Q: What does PET-OMAD-S (machine-learned potential) give for Mo2VN3 (R32, rhombohedral)?
A: The mean linear thermal expansion coefficient at 300 K is 6.233 10⁻⁶/K, the mean Grüneisen parameter at 300 K is 1.822, the heat capacity at constant pressure at 300 K is 115.02 J/(mol K) and the entropy at 298.15 K is 96.48 J/(mol K).

In the lab, MnSi (P213) shows a heat capacity of 10.99 cal/(mol K) (293 K) and a standard entropy of 46.5 J/(mol K) (298 K).
Task: estimate the PET-OMAD-S (machine-learned potential) result for manganese silicide (MnSi) (Pm-3m, cubic).
Answer: mean linear thermal expansion coefficient at 300 K 9.482 10⁻⁶/K, mean Grüneisen parameter at 300 K 1.993, heat capacity at constant pressure at 300 K 43.24 J/(mol K) and entropy at 298.15 K 41.32 J/(mol K)

In the lab, MgSe (rock salt, Fm-3m) at ambient pressure shows a heat capacity of 47.98 J/(mol K) (298 K) and a standard entropy of 62.76 J/(mol K) (298 K).
Task: estimate the LDA result for zinc blende magnesium selenide (MgSe) (pressurized to 1.5 GPa).
Answer: mean linear thermal expansion coefficient at 300 K 2.255 10⁻⁶/K, mean Grüneisen parameter at 300 K 0.253, heat capacity at constant pressure at 300 K 45.50 J/(mol K) and entropy at 298.15 K 65.10 J/(mol K)

Q: What does GGA-PBEsol give for wurtzite-derived Mg2PN3?
A: The mean linear thermal expansion coefficient at 300 K is 4.894 10⁻⁶/K, the mean Grüneisen parameter at 300 K is 0.920, the heat capacity at constant pressure at 300 K is 96.36 J/(mol K) and the entropy at 298.15 K is 74.46 J/(mol K).

In the lab, CoSi2 (Fm-3m) shows a linear thermal expansion coefficient of 10.14 10⁻⁶/K, a heat capacity of 15.62 cal/(mol K) (293 K) and a standard entropy of 15.3 cal/(mol K) (CaF2 type, 298 K).
Q: What does r²SCAN give for fluorite-type CoSi2 (Fm-3m)?
A: The mean linear thermal expansion coefficient at 300 K is 7.822 10⁻⁶/K, the mean Grüneisen parameter at 300 K is 1.673, the heat capacity at constant pressure at 300 K is 64.23 J/(mol K) and the entropy at 298.15 K is 59.43 J/(mol K).

Task: estimate the r²SCAN result for OsSe2 (Pa-3).
Answer: mean linear thermal expansion coefficient at 300 K 6.557 10⁻⁶/K, mean Grüneisen parameter at 300 K 1.591, heat capacity at constant pressure at 300 K 69.78 J/(mol K) and entropy at 298.15 K 84.66 J/(mol K)

Measurements on KHF2 (I4/mcm) find a heat capacity of 76.92 J/(mol K) (298.15 K, evaluated compilation) and a standard entropy of 104.3 J/(mol K) (298 K).
Q: What does GGA-PBEsol give for alpha-KHF2 (I4/mcm) (remark: doubtful)?
A: The mean linear thermal expansion coefficient at 300 K is 48.04 10⁻⁶/K, the thermal expansion coefficient across the c axis at 300 K is 41.28 10⁻⁶/K, the thermal expansion coefficient along the c axis at 300 K is 61.54 10⁻⁶/K, the mean Grüneisen parameter at 300 K is 1.909, the heat capacity at constant pressure at 300 K is 75.80 J/(mol K) and the entropy at 298.15 K is 102.56 J/(mol K).

Task: estimate the GGA-PBEsol result for rock salt tin monoarsenide (SnAs) (pressurized to 3 GPa).
Answer: mean linear thermal expansion coefficient at 300 K 12.56 10⁻⁶/K, mean Grüneisen parameter at 300 K 1.834, heat capacity at constant pressure at 300 K 49.90 J/(mol K) and entropy at 298.15 K 81.60 J/(mol K)

Q: What does PET-OMAD-S (machine-learned potential) give for Ni2ScSi2 (Fmmm, orthorhombic)?
A: The mean linear thermal expansion coefficient at 300 K is 10.51 10⁻⁶/K, the mean Grüneisen parameter at 300 K is 1.718, the heat capacity at constant pressure at 300 K is 110.80 J/(mol K) and the entropy at 298.15 K is 122.95 J/(mol K).

Experiment gives Be (P63/mmc) a linear thermal expansion coefficient of 12.3 10⁻⁶/K (293 to 373 K, 98.9% pure), a Grüneisen parameter of 1.18 (hcp), a heat capacity of 16.99 J/(mol K) (hcp) and a standard entropy of 9.5 J/(mol K) (hcp, 298 K).
Q: What does GGA-PBEsol give for Be (P63/mmc)?
A: The mean linear thermal expansion coefficient at 300 K is 9.947 10⁻⁶/K, the mean Grüneisen parameter at 300 K is 1.130, the heat capacity at constant pressure at 300 K is 15.69 J/(mol K) and the entropy at 298.15 K is 8.759 J/(mol K).

Task: estimate the GGA-PBEsol result for rock-salt ScP (Fm-3m).
Answer: mean linear thermal expansion coefficient at 300 K 9.281 10⁻⁶/K, mean Grüneisen parameter at 300 K 1.434, heat capacity at constant pressure at 300 K 44.42 J/(mol K) and entropy at 298.15 K 45.76 J/(mol K)

Task: estimate the GGA-PBEsol result for post-perovskite calcium ruthenium trioxide (CaRuO3) (remark: doubtful: a missing or small moment may come from starting with too little spin, or none).
Answer: mean linear thermal expansion coefficient at 300 K 8.732 10⁻⁶/K, mean Grüneisen parameter at 300 K 1.492, heat capacity at constant pressure at 300 K 102.15 J/(mol K) and entropy at 298.15 K 96.00 J/(mol K)

Q: What does PET-OMAD-S (machine-learned potential) give for Zr2Ru3Si (P-3m1, trigonal)?
A: The mean linear thermal expansion coefficient at 300 K is 7.345 10⁻⁶/K, the mean Grüneisen parameter at 300 K is 1.859, the heat capacity at constant pressure at 300 K is 139.80 J/(mol K) and the entropy at 298.15 K is 168.18 J/(mol K).

Q: What does GGA-PBEsol give for WC-type molybdenum mononitride (MoN) (P-6m2, hexagonal)?
A: The mean linear thermal expansion coefficient at 300 K is 6.746 10⁻⁶/K, the mean Grüneisen parameter at 300 K is 2.243, the heat capacity at constant pressure at 300 K is 41.10 J/(mol K) and the entropy at 298.15 K is 37.96 J/(mol K).

In the lab, LaSe (Fm-3m) shows a heat capacity of 11.757 cal/(mol K) (298 K) and a standard entropy of 19.4 cal/(mol K) (298 K).
Q: What does PET-OMAD-S (machine-learned potential) give for NaCl-type lanthanum monoselenide (LaSe)?
A: The mean linear thermal expansion coefficient at 300 K is 7.625 10⁻⁶/K, the mean Grüneisen parameter at 300 K is 1.326, the heat capacity at constant pressure at 300 K is 48.90 J/(mol K) and the entropy at 298.15 K is 83.92 J/(mol K).

Task: estimate the r²SCAN result for RhSi2 (Fm-3m, cubic).
Answer: mean linear thermal expansion coefficient at 300 K 7.947 10⁻⁶/K, mean Grüneisen parameter at 300 K 1.666, heat capacity at constant pressure at 300 K 67.68 J/(mol K) and entropy at 298.15 K 78.06 J/(mol K)

Q: What does PET-OMAD-S (machine-learned potential) give for rhodium aluminide (RhAl) (P4/mmm, tetragonal)?
A: The mean linear thermal expansion coefficient at 300 K is 9.485 10⁻⁶/K, the mean Grüneisen parameter at 300 K is 1.913, the heat capacity at constant pressure at 300 K is 45.40 J/(mol K) and the entropy at 298.15 K is 51.02 J/(mol K).

As measured, InN (P63mc) has a heat capacity of 38.64 J/(mol K) (297 K, differential scanning calorimetry) and a standard entropy of 10.4 cal/(mol K) (298.15 K). As measured, InN (wurtzite, P63mc) has a linear thermal expansion coefficient of 3.8 10⁻⁶/K (298 K).
Task: estimate the PET-OMAD-S (machine-learned potential) result for InN (F-43m).
Answer: mean linear thermal expansion coefficient at 300 K 4.005 10⁻⁶/K, mean Grüneisen parameter at 300 K 0.750, heat capacity at constant pressure at 300 K 39.36 J/(mol K) and entropy at 298.15 K 46.20 J/(mol K)

Q: What does PET-OMAD-S (machine-learned potential) give for Al2H5F (C2, monoclinic)?
A: The mean linear thermal expansion coefficient at 300 K is 9.449 10⁻⁶/K, the mean Grüneisen parameter at 300 K is 0.394, the heat capacity at constant pressure at 300 K is 92.40 J/(mol K) and the entropy at 298.15 K is 75.352 J/(mol K).

Task: estimate the GGA-PBEsol result for B2 YTl.
Answer: mean linear thermal expansion coefficient at 300 K 16.68 10⁻⁶/K, mean Grüneisen parameter at 300 K 1.931, heat capacity at constant pressure at 300 K 51.38 J/(mol K) and entropy at 298.15 K 99.12 J/(mol K)

Q: What does r²SCAN give for TaMn (Pm-3m)?
A: The mean linear thermal expansion coefficient at 300 K is 5.113 10⁻⁶/K, the mean Grüneisen parameter at 300 K is 1.442, the heat capacity at constant pressure at 300 K is 46.30 J/(mol K) and the entropy at 298.15 K is 56.28 J/(mol K).

Task: estimate the GGA-PBEsol result for RhIrNb6 (Pm-3, cubic).
Answer: mean linear thermal expansion coefficient at 300 K 5.559 10⁻⁶/K, mean Grüneisen parameter at 300 K 1.589, heat capacity at constant pressure at 300 K 194.80 J/(mol K) and entropy at 298.15 K 266.72 J/(mol K)

When BaSi2 (Pnma) is measured, the linear thermal expansion coefficient is 8.2 10⁻⁶/K (293 to 923 K).
Task: estimate the r²SCAN result for trigonal BaSi2 (P-3m1).
Answer: mean linear thermal expansion coefficient at 300 K 10.21 10⁻⁶/K, mean Grüneisen parameter at 300 K 1.105, heat capacity at constant pressure at 300 K 69.45 J/(mol K) and entropy at 298.15 K 94.74 J/(mol K)

In the lab, InSe (P63/mmc) shows a heat capacity of 49.42 J/(mol K) (298.15 K, adiabatic calorimetry). In the lab, InSe (phase not stated) shows a linear thermal expansion coefficient of 16 10⁻⁶/K (in the basal plane, 300 K) and a standard entropy of 83.89 J/(mol K) (298.15 K).
Task: estimate the GGA-PBEsol result for InSe (Pnnm) (remark: doubtful: it relaxed to a cell whose proportions differ from the given one's by over 8%).
Answer: mean linear thermal expansion coefficient at 300 K 3.627 10⁻⁶/K, mean Grüneisen parameter at 300 K 0.177, heat capacity at constant pressure at 300 K 48.30 J/(mol K) and entropy at 298.15 K 85.44 J/(mol K)